Calculated properties

| compound | symmetry | case | functional | remark | result | measured |
|---|---|---|---|---|---|---|
| monoclinic ScHf<sub>5</sub>N<sub>3</sub> | C2/m | - | DFT-r2SCAN | - | incompressibility 190 GPa | - |
| monoclinic HfTe<sub>3</sub> (001) grown on trigonal BaMg<sub>2</sub>P<sub>2</sub> (0001) | - | - | r2SCAN+rVV10 | - | minimum distance across the interface d<sub>min</sub> 2.95 Å; interface dipole potential 0.565 eV | - |
| AlB2-type calcium disilicide | P6/mmm | 2.5 GPa | HISS | - | atomic volume 19.5 A^3/atom | CaSi2 (P-3m1) at ambient pressure: volume 22.25 Å³/atom (diffraction) |
| orthorhombic Mg<sub>4</sub>Fe<sub>4</sub>Co<sub>2</sub>AlGe<sub>6</sub> | Cmm2 | double counting: fixed, bands: pbesol, kelvin: 600 | PBEsol+DMFT at 600 K with a fixed double counting, paramagnetic | - | energy gap from paramagnetic DMFT 0.0 eV; DMFT mass enhancement 1/Z 2.63; DMFT electronic specific heat coefficient per formula unit 90.7 mJ/(mol K²); largest screened local moment along one axis from paramagnetic DMFT 1.23 μ_B; largest single-axis instantaneous local moment from dynamical mean-field theory 2.07 μ_B | - |
| tetragonal Ca<sub>14</sub>LaMg | P4/mmm | - | DFT-r2SCAN | - | shear modulus G 10.4 GPa; modulus of elasticity 26.2 GPa; Poisson's ratio ν 0.26; mass density 1.81 g/cm³; bulk modulus under hydrostatic loading 18.4 GPa; universal anisotropy index A^U 3.1 | - |
| cubic AlP (111)B with a fluorite ThO<sub>2</sub> (111) overlayer, lattice match 3 | - | - | r2SCAN+rVV10 with HSE06 band edges | - | barrier height for holes going from ThO<sub>2</sub> to AlP -1.85 eV; barrier height for electrons going from AlP to ThO<sub>2</sub> 1.92 eV | - |
| tetragonal Sr<sub>2</sub>Pd<sub>5</sub>P<sub>2</sub> | P4/mmm | neutral vacancy on the Sr sublattice (12-fold site), 36-site supercell, all Δμ = 0 relative to the elemental phases | BEEF-vdW | doubtful: it includes the strain energy of another functional's geometry | ΔE<sub>f</sub> 2.82 eV | - |
| trigonal La<sub>2</sub>Au<sub>6</sub>Sn | P-3m1 | - | DFT-r2SCAN | - | stiffness coefficient c<sub>11</sub> 112 GPa; stiffness coefficient c<sub>12</sub> 76.4 GPa; stiffness coefficient c<sub>13</sub> 90.1 GPa; stiffness coefficient c<sub>33</sub> 144 GPa; stiffness coefficient c<sub>44</sub> 31.2 GPa; stiffness coefficient c<sub>14</sub> 15.1 GPa | - |
| CaMg2OsH8 | P-3m1 | - | r2SCAN + SOC | - | valence-band spin splitting Δ<sub>v</sub> 0.00 meV; spin-splitting parameter α of the valence band 0.00 eV Å; CB spin splitting 0.00 meV; spin-splitting coefficient α for conduction electrons 0.00 eV Å | - |
| rhombohedral LiFeHf<sub>2</sub>O<sub>6</sub> | R3 | - | DFT-HSE06 | without LO-TO splitting | ω<sub>max</sub>(Γ) 723 cm^-1 | - |
| triclinic C<sub>12</sub>H<sub>10</sub>ClFN<sub>2</sub>O<sub>2</sub> | P-1 | - | r2SCAN+rVV10 | - | energy above hull (E<sub>hull</sub>) 279 meV per atom; energy of cohesion 5.03 eV per atom; mass density 1.59 g/cm³ | - |
| manganochromite (manganese chromite) | - | evaluated at temperature T = 600 K | r2SCAN+U | - | κ<sub>L</sub> 16 W m⁻¹ K⁻¹; isotope-pure lattice thermal conductivity (LTC) 16 W m⁻¹ K⁻¹; lattice thermal conductivity including grain-boundary scattering (100 nm grains) 9.5 W m⁻¹ K⁻¹; lattice heat diffusivity 4.4 mm²/s; C<sub>V</sub> per unit volume 3.53 MJ/(m³ K); C<sub>v</sub>-weighted anharmonic phonon linewidth as % of frequency 1.2 | - |
| Mg3HgS4 | Pmn21 | - | DFT-r2SCAN | - | spontaneous polarization P<sub>s</sub> 55.0 μC/cm²; upper-bound estimate of the polarization reversal barrier E<sub>b</sub> 73.2 meV per atom; upper bound on the polar well depth 73.2 meV per atom; upper bound on the theoretical polarization switching field 25.4 MV/cm; energy of the nonpolar reference structure relative to the polar phase 73.2 meV per atom | - |
| tetragonal LaNi<sub>2</sub>SnAs | P4/nmm | - | DFT-HSE06 | - | computed energy band gap 0.00 eV | - |
| orthorhombic GaAl<sub>3</sub>PAs<sub>3</sub> | Amm2 | biaxially strained by +1.5% in the (001) plane | M05-2X | - | computed energy band gap 3.87 eV | - |
| triclinic RbAg<sub>2</sub>TeBr<sub>8</sub> | P-1 | - | DFT-HSE06 | - | computed energy band gap 0.33 eV | - |
| TaPtCuZn | F-43m | - | DFT-HSE06 | - | atomic volume 14.7 A^3/atom | - |
| CsPbVO4 | P21/m | - | r2SCAN shifted to the HSE06 gap | - | RI (long-wavelength limit) 1.90; electronic part of the relative permittivity (ε<sub>el</sub>) 3.59; refractive index at 589 nm 1.94; long-wavelength refractive-index anisotropy 0.064; refractive-index anisotropy at 589 nm 0.076; Abbe value 27 | - |
| rhombohedral Ca<sub>4</sub>PuH<sub>10</sub> | R-3m | - | DFT-r2SCAN | - | Drude plasma energy ħΩ_p 0.67 eV; rms Fermi velocity ⟨v_F²⟩^(1/2) 2.43 ×10⁵ m/s; resistivity–mean free path product (ρλ) 272 ×10⁻¹⁶ Ω m²; minimum plasma energy ħω_p 0.36 eV; ω<sub>p</sub>,max 0.78 eV; ρλ product along the best axis 207 ×10⁻¹⁶ Ω m² | - |
| monoclinic C<sub>14</sub>H<sub>8</sub>Cu<sub>2</sub>N<sub>6</sub>O | C2/c | substitutional Cl on the O site, at the chemical potentials of the host's decomposition phases | r2SCAN+rVV10 with HSE06 band edges | - | formation energy in the 0 charge state with the Fermi level at the valence band maximum 4.03 eV | - |
| rhombohedral Mg<sub>6</sub>RuZn<sub>12</sub> | R-3 | - | DFT-r2SCAN | - | ρλ figure of merit along the worst transport axis 21.2 ×10⁻¹⁶ Ω m² | - |
| tetragonal Ca<sub>2</sub>Rh<sub>5</sub>Ga<sub>2</sub>Sb | P4/mbm | Mössbauer hyperfine parameters of 121Sb | DFT-r2SCAN | - | isomer shift (IS) at the Sb site relative to InSb 2.32 mm/s; electric quadrupole interaction parameter eQV_zz for antimony -4.45 mm/s; electric field gradient V<sub>zz</sub> at Sb 10.2 ×10²¹ V/m²; η<sub>Q</sub>(Sb) 0.00 | - |
| monoclinic LaIn<sub>3</sub>Cl<sub>6</sub> | P2<sub>1</sub>/c | - | r2SCAN+rVV10 | - | E<sub>form</sub> -1.67 eV per atom | - |
| G-phase Ta<sub>6</sub>Fe<sub>16</sub>Si<sub>7</sub> | - | - | DFT-r2SCAN | - | mass density 9.94 g/cm³; energy relative to competing phases 54 meV per atom; energy of cohesion 5.66 eV per atom; DOS at E<sub>F</sub> 0.55 per eV per atom | - |
| Co6AlGa | P4/mmm | 1 + 1 superlattice | MS-PBEl | doubtful: it includes the strain energy of another functional's geometry | E<sub>form</sub> -0.24 eV per atom | - |
| trigonal KCoMn<sub>2</sub>O<sub>6</sub> | P-31m | temperature: 300 | r2SCAN+U | - | four-phonon contribution to the total scattering rate of heat-carrying phonons at room temperature (BTE, r2SCAN+U) 10.5 %; Λ<sub>50</sub> (r2SCAN+U phonon BTE, 300 K) 32.6 nm | - |
| cubic Dy<sub>4</sub>Rh<sub>7</sub>Ge<sub>6</sub> | Im-3m | - | DFT-r2SCAN | - | E<sub>form</sub> -1.02 eV per atom | - |
| N on the shared Ge/Si sublattice at the interface of Ti<sub>5</sub>Si<sub>3</sub>(0001) with Si<sub>0.5</sub>Ge<sub>0.5</sub>(111) | - | 1.88×10¹⁴ cm⁻² | DFT-r2SCAN | another sort of site lies lower; a lone dopant may differ; an idealized interface; this method failed its lab check | electron Schottky barrier height 0.39 eV; Φ<sub>Bp</sub> 0.21 eV | - |
| orthorhombic NiGe<sub>2</sub> (nickel digermanide) | Cmce | - | DFT-r2SCAN | - | phonon contribution to the Helmholtz free energy (T = 50 K) 29 meV per atom; phonon contribution to the Helmholtz free energy (T = 100 K) 26 meV per atom; phonon contribution to the Helmholtz free energy (T = 200 K) 7 meV per atom; phonon contribution to the Helmholtz free energy (T = 298 K) -23 meV per atom; phonon contribution to the Helmholtz free energy (T = 600 K) -158 meV per atom; phonon contribution to the Helmholtz free energy (T = 1000 K) -396 meV per atom | - |
| triclinic TiBr<sub>3</sub> (titanium tribromide) | P-1 | - | r2SCAN+U+rVV10 | - | stiffness coefficient c<sub>45</sub> 0.0 GPa; stiffness coefficient c<sub>46</sub> 1.1 GPa; stiffness coefficient c<sub>56</sub> 0.0 GPa | - |
| tetragonal SrGaAlS<sub>4</sub> | P4/nbm | evaluated at temperature T = 300 K | DFT-r2SCAN | - | grain-interior phonon thermal conductivity parallel to a at 100 nm grain size 1.6 W m⁻¹ K⁻¹; lattice thermal conductivity κ<sub>L</sub> of an individual 100 nm crystallite along the b axis 1.6 W m⁻¹ K⁻¹; phonon thermal conductivity in the c direction inside one 100 nm grain 5.4 W m⁻¹ K⁻¹ | - |
| orthorhombic ScCuBe<sub>4</sub> | Cmmm | - | DFT-PBEsol | - | mass density 3.71 g/cm³; energy relative to competing phases -2 meV per atom; DOS at E<sub>F</sub> 0.36 per eV per atom | - |